First-principles data

At the HSE06 hybrid DFT level, trigonal SiH (space group P-3m1) shows a computed band gap of 2.74 eV.
According to r2SCAN meta-GGA, cubic AlMo6Ge (space group Pm-3) has a computed band gap of 0.00 eV.
At the r2SCAN meta-GGA level, SmAsS (space group Pnma) (remark: 4f levels left out) shows a computed band gap of 0.00 eV.
At the HSE06 hybrid DFT level, tetragonal CeNBr (space group P4/nmm) shows a computed band gap of 2.52 eV.
According to HSE06 hybrid DFT, tetragonal GaAgZr (space group I4mm) has a computed band gap of 0.00 eV.
At the HSE06+D3 level, β-tellurium dioxide (space group Pbca) (-4.5% (001) biaxial strain) shows a computed band gap of 3.27 eV. Experimentally, unstrained TeO2 (Pbca) has an optical gap of 3.7 eV (optical absorption).
At the r2SCAN0 level, triclinic Cu2BaGeS3Se (space group P1) shows a computed band gap of 2.80 eV.
According to HSE06 hybrid DFT, tetragonal Ti2Ca2As2OCl2 (space group I4/mmm) (-1.5% (001) biaxial strain) has a computed band gap of 0.00 eV.
At the HSE06 hybrid DFT level, tetragonal NiPd3Si2 (space group P-4m2) shows a computed band gap of 0.00 eV.
At the HSE06 hybrid DFT level, monoclinic TaScSr2O6 (space group C2/m) shows a computed band gap of 5.01 eV.
At the r2SCAN meta-GGA level, monoclinic HfNpNa2N4 (space group P2/m) shows a computed band gap of 1.25 eV.
According to WC, cubic ZnPdRhCd (space group F-43m) has a computed band gap of 0.00 eV.
At the DD-r2SCANH+SOC level, monoclinic Li3H3I2ClBr3 (space group Cm) (+1% (001) biaxial strain) shows a computed band gap of 6.66 eV.
According to G0W0 with spin-orbit coupling, monoclinic ordered PbHf0.5Zr0.5O3 (space group Cm) has a computed band gap of 3.77 eV.
At the DFT-LDA level, rhombohedral CuGePS (space group R3m) (+4.5% [0001]/[1-100] shear strain) shows a computed band gap of 0.00 eV.
According to PBEsol+DMFT, monoclinic MnCu2SiS3Se (space group Cm) (at 2.5 gigapascals) has a computed band gap of 2.16 eV.